Computed values

BaIr2Si2 [P21/c] by r²SCAN => resistivity times mean free path along worst axis 72.5 ×10⁻¹⁶ Ω m²
TlPuTeO6 [C2/m] by HSE06 => calculated band gap 2.17 eV
PdRhGeO6 [P42nm] by r²SCAN => calculated least direct gap 0.26 eV
magnesite (magnesium carbonate) [R$\bar{3}$c] by r²SCAN => magnetic moment 0.00 μB/atom
olivine-type Mg$_{2}$GeS$_{4}$, H interstitial by r²SCAN with HSE06 band edges => transition level above valence band (+1/-1) 2.29 eV, transition level below conduction band (+1/-1) 1.20 eV
Mg$_{8}$Mo$_{16}$O$_{31}$N [P1] by r²SCAN+U => largest atomic moment 1.75 μB, magnetisation 0.02 T, lead of parallel spins over the best other order -210 meV per magnetic atom
Sc$_{2}$Co$_{3}$Ga [R$\bar{3}$m] by r²SCAN => magnetisation 0.50 T, spin polarisation at Fermi level -29 %
αII-oxovanadium(V) phosphate, at 600 K by r²SCAN+rVV10 => frequency below which heat is carried in 100 nm grains (50%) 140 cm-1, frequency below which heat is carried in 100 nm grains (90%) 436 cm-1
CaAl2O4 [P21/c] by PBEsol => formation energy -3.08 eV/atom [measured: formation enthalpy = -2320 kJ/mol, or -3.44 eV/atom (298 K, thermochemical tables)]
V$_{3}$Mo$_{2}$Pd [P4/mmm], Ti-on-vanadium substitution (next to 4 Mo, 4 Pd and 6 V), 1 in 12 by HSE06 => density of states within about 0.4 eV of the Fermi level 0.646 states/eV per atom
CsCuPuS3 [Cmcm] by r²SCAN+rVV10 => effective density of valence states at 300 K 9.9e+19 per cm³, distance to the next valence band of its spin 0.19 eV, distance to the valence top of the other spin 0.41 eV
a-Ta$_{2}$O$_{5}$/single-layer WSe$_{2}$ heterojunction by dielectric-dependent PBE0 (remark: a learned potential made the glass; this method failed its lab check) => calculated insulator gap 5.679 eV